compound; symmetry; theory; E_form [eV atom⁻¹]; lab value
B2 ZrCo; Pm-3m; r²SCAN0; -0.52; formation enthalpy = -71.6 kJ/mol (298 K, direct synthesis calorimetry)